Within r2SCAN, CaAu2Sn in P63/mmc is found to have an atomic volume of 22.5 Å³ per atom.

Within MACE-MPA-0 (machine-learned potential), Cs2Hg3Sn2S8 in P-1 is found to have an atomic volume of 33.6 Å³ per atom.

Mg7In2 in P-31m was studied in r2SCAN, where its atomic volume equals 22.7 Å³ per atom.

NaBaVF6 in P312, no. 149 (-0.5% biaxial strain parallel to (0001)) was studied in LDA, where its atomic volume equals 15.1 Å³ per atom.

Within r2SCAN+rVV10, Rb2MnCrS4 in Fddd, no. 70 is found to have an atomic volume of 27.1 Å³ per atom.

Within r2SCAN, cesium chromate (Cs2CrO4) in Pnma, no. 62 is found to have an atomic volume of 21.4 Å³ per atom. In experiments on Cs2CrO4 (Pnma), the volume is 20.71 Å³/atom (diffraction).

MgAgAs-type TiPtGe (uniaxial [001] strain of +1%) was studied in HSE06, where its atomic volume equals 17.4 Å³ per atom.

Within HSE12, L12 FePt3 in Pm-3m, no. 221 (remark: not the ground state) is found to have an atomic volume of 14.7 Å³ per atom. As measured, it has a volume of 14.42 Å³/atom (diffraction).

CaPdS2O in Cmcm was studied in r2SCAN+D3(BJ)-ATM, where its atomic volume equals 17.2 Å³ per atom.

Within r2SCAN+D3(BJ), crystalline borazine (BNH2) (P = 2 GPa) is found to have an atomic volume of 8.0 Å³ per atom. Experimentally, BNH2 (P43212) at ambient pressure has a volume of 10.14 Å³/atom (diffraction).

Within r2SCAN+rVV10, La4NiIn3 in Pmm2, no. 25 is found to have an atomic volume of 29.8 Å³ per atom.

Within r2SCAN+U, Ba2CuZnFe2F14 in C2/c, no. 15 is found to have an atomic volume of 13.1 Å³ per atom.

Within r2SCAN, Ca4TlSn3 in P4/mmm, no. 123 is found to have an atomic volume of 28.6 Å³ per atom.

Within rev-vdW-DF2, ZnAs2Br2 in R-3m is found to have an atomic volume of 25.8 Å³ per atom.

Within SevenNet-0+D3(BJ) (machine-learned potential), Cs2YbCl4 in I4/mmm, no. 139 (+0.75% biaxial strain parallel to (001)) is found to have an atomic volume of 35.3 Å³ per atom.

Within r2SCAN, InGa5Sb6 in R3, no. 146 (+1% biaxial strain parallel to (0001)) is found to have an atomic volume of 30.3 Å³ per atom.

Ca4Bi2O in I4/mmm, no. 139 (+4.5% biaxial strain parallel to (100)) was studied in r2SCAN, where its atomic volume equals 28.4 Å³ per atom.

TbCu3Fe4O12 in Im-3 was studied in r2SCAN+U, where its atomic volume equals 10.0 Å³ per atom. In the lab, TbCu3Fe4O12 (Im-3) shows a volume of 10.00 Å³/atom (100 K, diffraction).

TiSi3O8 in Cmmm, no. 65 was studied in PBEsol, where its atomic volume equals 8.5 Å³ per atom.

Ga4PAs2Sb in I-4, no. 82 (uniaxial [110] strain of -2%) was studied in PBEsol, where its atomic volume equals 23.1 Å³ per atom.

Within r2SCAN, Au6GaBi in P4/mmm, no. 123 is found to have an atomic volume of 20.3 Å³ per atom.

CaTaNbIr3 in I4/mmm, no. 139 was studied in PET-OMat-S (machine-learned potential), where its atomic volume equals 17.5 Å³ per atom.

calcium hydride (CaH2) in Fm-3m, no. 225 was studied in LAK, where its atomic volume equals 13.3 Å³ per atom. When CaH2 (Pnma) is measured, the volume is 12.23 Å³/atom (293 K, diffraction).

Zr3CrO in Cmcm, no. 63 was studied in LDA, where its atomic volume equals 15.5 Å³ per atom.